First-principles data

At the r2SCAN+rVV10 level, EuAl2Se4 in Cccm, No. 66 shows a phonon entropy at 50 K of 35.0 J/(mol K), a phonon entropy at 100 K of 93.8 J/(mol K), a phonon entropy at 200 K of 182.7 J/(mol K), a phonon entropy at 298 K of 244.3 J/(mol K), a phonon entropy at 600 K of 360.5 J/(mol K) and a phonon entropy at 1000 K of 448.7 J/(mol K). At the DFT (r2SCAN) level, Nd2SnS5 in Pbam, No. 55 shows a phonon entropy at 50 K of 24.8 J/(mol K), a phonon entropy at 100 K of 80.8 J/(mol K), a phonon entropy at 200 K of 180.8 J/(mol K), a phonon entropy at 298 K of 251.2 J/(mol K), a phonon entropy at 600 K of 384.8 J/(mol K) and a phonon entropy at 1000 K of 485.6 J/(mol K). According to r2SCAN+rVV10, CrVS4 in P-6m2, No. 187 has a phonon entropy at 50 K of 6.6 J/(mol K), a phonon entropy at 100 K of 27.6 J/(mol K), a phonon entropy at 200 K of 83.4 J/(mol K), a phonon entropy at 298 K of 130.2 J/(mol K), a phonon entropy at 600 K of 226.2 J/(mol K) and a phonon entropy at 1000 K of 300.6 J/(mol K). According to r2SCAN+rVV10, Pb2Se5 in P1, No. 1 has a phonon entropy at 50 K of 78.4 J/(mol K), a phonon entropy at 100 K of 163.8 J/(mol K), a phonon entropy at 200 K of 272.3 J/(mol K), a phonon entropy at 298 K of 338.8 J/(mol K), a phonon entropy at 600 K of 459.2 J/(mol K) and a phonon entropy at 1000 K of 548.1 J/(mol K). According to DFT (r2SCAN), PdSiF6 in R-3, No. 148 has a phonon entropy at 50 K of 11.2 J/(mol K), a phonon entropy at 100 K of 41.6 J/(mol K), a phonon entropy at 200 K of 104.0 J/(mol K), a phonon entropy at 298 K of 158.4 J/(mol K), a phonon entropy at 600 K of 277.6 J/(mol K) and a phonon entropy at 1000 K of 374.4 J/(mol K). According to r2SCAN+U, BaMg4Mn6O15 in Im-3m, No. 229 has a phonon entropy at 50 K of 34 J/(mol K), a phonon entropy at 100 K of 99 J/(mol K), a phonon entropy at 200 K of 278 J/(mol K), a phonon entropy at 298 K of 452 J/(mol K), a phonon entropy at 600 K of 842 J/(mol K) and a phonon entropy at 1000 K of 1157 J/(mol K). At the DFT (r2SCAN) level, Nb2Co2GaSb in I-42d shows a phonon entropy at 50 K of 8.4 J/(mol K), a phonon entropy at 100 K of 42.6 J/(mol K), a phonon entropy at 200 K of 114.6 J/(mol K), a phonon entropy at 298 K of 167.4 J/(mol K), a phonon entropy at 600 K of 267.0 J/(mol K) and a phonon entropy at 1000 K of 342.6 J/(mol K). According to DFT (r2SCAN), La(CN2)Cl in P21/m, No. 11 has a phonon entropy at 50 K of 9.0 J/(mol K), a phonon entropy at 100 K of 33.0 J/(mol K), a phonon entropy at 200 K of 78.5 J/(mol K), a phonon entropy at 298 K of 113.0 J/(mol K), a phonon entropy at 600 K of 183.5 J/(mol K) and a phonon entropy at 1000 K of 241.0 J/(mol K). At the DFT (r2SCAN) level, GeRuTe in P21/c, No. 14 shows a phonon entropy at 50 K of 6.6 J/(mol K), a phonon entropy at 100 K of 27.9 J/(mol K), a phonon entropy at 200 K of 67.2 J/(mol K), a phonon entropy at 298 K of 94.2 J/(mol K), a phonon entropy at 600 K of 144.9 J/(mol K) and a phonon entropy at 1000 K of 182.7 J/(mol K). At the r2SCAN+rVV10 level, SiAs4Se8 in F-43m, No. 216 shows a phonon entropy at 50 K of 79 J/(mol K), a phonon entropy at 100 K of 203 J/(mol K), a phonon entropy at 200 K of 385 J/(mol K), a phonon entropy at 298 K of 504 J/(mol K), a phonon entropy at 600 K of 724 J/(mol K) and a phonon entropy at 1000 K of 889 J/(mol K). According to r2SCAN+rVV10, ScSb3S6 in P21/m, No. 11 has a phonon entropy at 50 K of 45 J/(mol K), a phonon entropy at 100 K of 118 J/(mol K), a phonon entropy at 200 K of 243 J/(mol K), a phonon entropy at 298 K of 332 J/(mol K), a phonon entropy at 600 K of 499 J/(mol K) and a phonon entropy at 1000 K of 625 J/(mol K). At the r2SCAN+U+rVV10 level, W2NCl8 in P-1, No. 2 shows a phonon entropy at 50 K of 56 J/(mol K), a phonon entropy at 100 K of 135 J/(mol K), a phonon entropy at 200 K of 266 J/(mol K), a phonon entropy at 298 K of 360 J/(mol K), a phonon entropy at 600 K of 539 J/(mol K) and a phonon entropy at 1000 K of 676 J/(mol K). According to DFT (r2SCAN), SrSc2O4 in Fd-3m has a phonon entropy at 50 K of 7.0 J/(mol K), a phonon entropy at 100 K of 29.4 J/(mol K), a phonon entropy at 200 K of 86.8 J/(mol K), a phonon entropy at 298 K of 137.2 J/(mol K), a phonon entropy at 600 K of 244.3 J/(mol K) and a phonon entropy at 1000 K of 330.4 J/(mol K). Experimentally, Bi2GeTe4 (R-3m) has a standard entropy of 354 J/(mol K) (polycrystal, 298 K, EMF of concentration cells). According to r2SCAN+rVV10, Bi2GeTe4 in R-3m, No. 166 has a phonon entropy at 50 K of 73.5 J/(mol K), a phonon entropy at 100 K of 166.6 J/(mol K), a phonon entropy at 200 K of 279.3 J/(mol K), a phonon entropy at 298 K of 347.2 J/(mol K), a phonon entropy at 600 K of 468.3 J/(mol K) and a phonon entropy at 1000 K of 557.2 J/(mol K). At the r2SCAN+U level, Mn3CrO6 in R-3, No. 148 shows a phonon entropy at 50 K of 5 J/(mol K), a phonon entropy at 100 K of 30 J/(mol K), a phonon entropy at 200 K of 100 J/(mol K), a phonon entropy at 298 K of 167 J/(mol K), a phonon entropy at 600 K of 316 J/(mol K) and a phonon entropy at 1000 K of 437 J/(mol K). According to r2SCAN+rVV10, TeS2 in C2, No. 5 has a phonon entropy at 50 K of 19.2 J/(mol K), a phonon entropy at 100 K of 44.4 J/(mol K), a phonon entropy at 200 K of 82.5 J/(mol K), a phonon entropy at 298 K of 108.9 J/(mol K), a phonon entropy at 600 K of 159.0 J/(mol K) and a phonon entropy at 1000 K of 196.5 J/(mol K). According to DFT (r2SCAN), Na4ScSbO6 in C2, No. 5 has a phonon entropy at 50 K of 10 J/(mol K), a phonon entropy at 100 K of 47 J/(mol K), a phonon entropy at 200 K of 144 J/(mol K), a phonon entropy at 298 K of 230 J/(mol K), a phonon entropy at 600 K of 415 J/(mol K) and a phonon entropy at 1000 K of 562 J/(mol K). At the DFT (r2SCAN) level, DyPdPb in P-62m, No. 189 shows a phonon entropy at 50 K of 25.5 J/(mol K), a phonon entropy at 100 K of 63.3 J/(mol K), a phonon entropy at 200 K of 110.7 J/(mol K), a phonon entropy at 298 K of 139.8 J/(mol K), a phonon entropy at 600 K of 191.4 J/(mol K) and a phonon entropy at 1000 K of 229.5 J/(mol K). At the DFT (r2SCAN) level, Ba3NiON2 in P4/mmm, No. 123 shows a phonon entropy at 50 K of 32.2 J/(mol K), a phonon entropy at 100 K of 89.6 J/(mol K), a phonon entropy at 200 K of 177.8 J/(mol K), a phonon entropy at 298 K of 237.3 J/(mol K), a phonon entropy at 600 K of 351.4 J/(mol K) and a phonon entropy at 1000 K of 438.9 J/(mol K). According to DFT (r2SCAN), Ba4Zr3O10 in I4/mmm, No. 139 has a phonon entropy at 50 K of 42 J/(mol K), a phonon entropy at 100 K of 141 J/(mol K), a phonon entropy at 200 K of 316 J/(mol K), a phonon entropy at 298 K of 450 J/(mol K), a phonon entropy at 600 K of 719 J/(mol K) and a phonon entropy at 1000 K of 930 J/(mol K). At the DFT (r2SCAN) level, NbFeSb half-Heusler shows a phonon entropy at 50 K of 4.8 J/(mol K), a phonon entropy at 100 K of 22.2 J/(mol K), a phonon entropy at 200 K of 57.9 J/(mol K), a phonon entropy at 298 K of 84.0 J/(mol K), a phonon entropy at 600 K of 134.1 J/(mol K) and a phonon entropy at 1000 K of 171.6 J/(mol K). According to DFT (r2SCAN), La2(CN2)3 in C2/m, No. 12 has a phonon entropy at 50 K of 18 J/(mol K), a phonon entropy at 100 K of 62 J/(mol K), a phonon entropy at 200 K of 147 J/(mol K), a phonon entropy at 298 K of 216 J/(mol K), a phonon entropy at 600 K of 360 J/(mol K) and a phonon entropy at 1000 K of 482 J/(mol K). At the DFT (r2SCAN) level, La3GaO6 in Cmc21 shows a phonon entropy at 50 K of 18 J/(mol K), a phonon entropy at 100 K of 65 J/(mol K), a phonon entropy at 200 K of 161 J/(mol K), a phonon entropy at 298 K of 237 J/(mol K), a phonon entropy at 600 K of 394 J/(mol K) and a phonon entropy at 1000 K of 518 J/(mol K). According to DFT (r2SCAN), Ca2CuZn2P3 in P63/mmc, No. 194 has a phonon entropy at 50 K of 16.8 J/(mol K), a phonon entropy at 100 K of 68.8 J/(mol K), a phonon entropy at 200 K of 166.4 J/(mol K), a phonon entropy at 298 K of 236.8 J/(mol K), a phonon entropy at 600 K of 370.4 J/(mol K) and a phonon entropy at 1000 K of 470.4 J/(mol K). According to r2SCAN+rVV10, CsMgCl3 in P63/mmc has a phonon entropy at 50 K of 30.5 J/(mol K), a phonon entropy at 100 K of 75.0 J/(mol K), a phonon entropy at 200 K of 142.5 J/(mol K), a phonon entropy at 298 K of 188.0 J/(mol K), a phonon entropy at 600 K of 272.5 J/(mol K) and a phonon entropy at 1000 K of 335.5 J/(mol K). At the r2SCAN+rVV10 level, BaY2Te4 in Pnma, No. 62 shows a phonon entropy at 50 K of 54.6 J/(mol K), a phonon entropy at 100 K of 137.9 J/(mol K), a phonon entropy at 200 K of 246.4 J/(mol K), a phonon entropy at 298 K of 313.6 J/(mol K), a phonon entropy at 600 K of 434.0 J/(mol K) and a phonon entropy at 1000 K of 522.9 J/(mol K). According to DFT (r2SCAN), cubic KY3F10 has a phonon entropy at 50 K of 24 J/(mol K), a phonon entropy at 100 K of 94 J/(mol K), a phonon entropy at 200 K of 238 J/(mol K), a phonon entropy at 298 K of 351 J/(mol K), a phonon entropy at 600 K of 578 J/(mol K) and a phonon entropy at 1000 K of 752 J/(mol K). At the r2SCAN+rVV10 level, CsPrS2 in R-3m, No. 166 shows a phonon entropy at 50 K of 24.4 J/(mol K), a phonon entropy at 100 K of 61.6 J/(mol K), a phonon entropy at 200 K of 117.6 J/(mol K), a phonon entropy at 298 K of 154.4 J/(mol K), a phonon entropy at 600 K of 222.4 J/(mol K) and a phonon entropy at 1000 K of 272.8 J/(mol K). At the DFT (r2SCAN) level, Y2CuInS4 in Cmcm, No. 63 shows a phonon entropy at 50 K of 40.8 J/(mol K), a phonon entropy at 100 K of 104.8 J/(mol K), a phonon entropy at 200 K of 210.4 J/(mol K), a phonon entropy at 298 K of 282.4 J/(mol K), a phonon entropy at 600 K of 416.8 J/(mol K) and a phonon entropy at 1000 K of 517.6 J/(mol K). According to DFT (r2SCAN), HfZrO4 in I41/a has a phonon entropy at 50 K of 9.0 J/(mol K), a phonon entropy at 100 K of 30.6 J/(mol K), a phonon entropy at 200 K of 77.4 J/(mol K), a phonon entropy at 298 K of 118.2 J/(mol K), a phonon entropy at 600 K of 207.6 J/(mol K) and a phonon entropy at 1000 K of 280.2 J/(mol K). According to r2SCAN+rVV10, Ba5P5I3 in C2/m, No. 12 has a phonon entropy at 50 K of 112 J/(mol K), a phonon entropy at 100 K of 254 J/(mol K), a phonon entropy at 200 K of 441 J/(mol K), a phonon entropy at 298 K of 560 J/(mol K), a phonon entropy at 600 K of 780 J/(mol K) and a phonon entropy at 1000 K of 944 J/(mol K). According to DFT (r2SCAN), NiAs-type CrSe has a phonon entropy at 50 K of 7.4 J/(mol K), a phonon entropy at 100 K of 25.6 J/(mol K), a phonon entropy at 200 K of 54.0 J/(mol K), a phonon entropy at 298 K of 72.8 J/(mol K), a phonon entropy at 600 K of 106.8 J/(mol K) and a phonon entropy at 1000 K of 132.2 J/(mol K).